Calculated properties

Compound	Symmetry	lab value	Method	Shear modulus of elasticity [GPa]	Modulus of elasticity in tension [GPa]	Lateral contraction ratio ν	Density ρ [g/cm³]	Incompressibility K [GPa]	A^U
Lu6FeSb2	P-62m	-	DFT-r2SCAN	43.7	108	0.24	9.94	68.9	0.32
VO<sub>2</sub>	C2/m	VO2 (P21/c): density = 4.654 g/cm³; VO2 (monoclinic M1, P21/c): bulk modulus = 213 GPa (300 K, high-pressure powder XRD)	r2SCAN+U	66.9	177	0.32	4.15	155	1.1